Calculated properties

formula	symmetry	case	theory	volume [Å³/atom]	experiment
Mn	R-3m	-2% biaxial strain in the (0001) plane	r2SCAN	10.1	unstrained Mn (I-43m): volume 12.20 Å³/atom (diffraction)